Calculated properties

With r2SCAN+rVV10, we obtain for BaHgSbF (P4/nmm) a formation energy per atom of -1.92 eV/atom.

Calculations on Rb2Mn2HCl5 (P4/mmm) with r2SCAN+U yield an average volume per atom of 23.8 Å^3/atom.

With r2SCAN, we obtain for Li2TiO3 (lithium metatitanate) (C2/c) (remark: the crystal is unstable) a reduction limit V_red (vs. Li) of 0.43 V and an ESW width vs Li of 3.18 V.

Calculations on K2TlTaS4 (I-42m) with HSE06 yield a calculated electronic band gap of 3.44 eV.

With HSE06, we obtain for BN (boron nitride) (P-6m2) a calculated electronic band gap of 5.70 eV. When it is measured, the optical gap is 6.04 eV (deep-UV cryogenic micro-photoluminescence of the exciton).

With r2SCAN+U, we obtain for AgNi2F6 (P2_1/c) a net magnetization of 0.00 μB per atom.

Calculations on Lu2Co3Si (P63/mmc) (no spin) with r2SCAN yield a calculated electronic band gap of 0.00 eV.

With r2SCAN+rVV10, we obtain for RbRh2As2 (I4/mmm) a net magnetization of 0.00 μB per atom.

With PET-OMAD-S+D3(BJ) (machine-learned potential), we obtain for GaAlSb2 (P-4m2) (P = 2 GPa) a softest optical mode frequency at q = 0 (negative if unstable) of 47.64 1/cm, an orientation-averaged phonon thermal conductivity at room temperature of 24.70 W/(m·K), a κL (⊥ c, 300 K) of 24.83 W/(m·K), a lattice thermal conductivity in the c direction at room temperature of 24.43 W/(m·K) and a directionally averaged lattice thermal conductivity at room temperature without isotope scattering of 25.23 W/(m·K).

With r2SCAN+rVV10, from the optical spectrum, we obtain for Ta3SeS5 (P31m) a free-carrier plasma energy of 4.49 eV.

Calculations on PdHfS3 (C2/m) with r2SCAN yield a net magnetization of 0.00 μB per atom.

Calculations on NbVN2 (P-6m2) with PBEsol yield a K0 of 341 GPa.

Calculations on Ca2HfO4 (P2_1/c) (gap: HSE06, wavelength: 589, thickness: 500) with r2SCAN+rVV10 with independent particles and HSE06's gap yield a high-frequency dielectric constant ε∞ in the independent-particle approximation of 3.55.

With PBEsol, we obtain for Y4P3S (Pm-3m) a ρ_calc of 4.627 g/cm³, an average nearest-neighbor distance ⟨dNN⟩ of 2.783 Å, an a-axis length of 5.567 Å, an average nearest-neighbor distance around S (CN = 6) of 2.783 Å and an average nearest-neighbor distance around P (CN = 6) of 2.783 Å.

Calculations on the (001) surface of LaCuBC (P4/nmm) with r2SCAN yield a work function of 2.83 eV.

Calculations on AuSeBr (P2_1/c) with rev-vdW-DF2 yield a net magnetization of 0.00 μB per atom.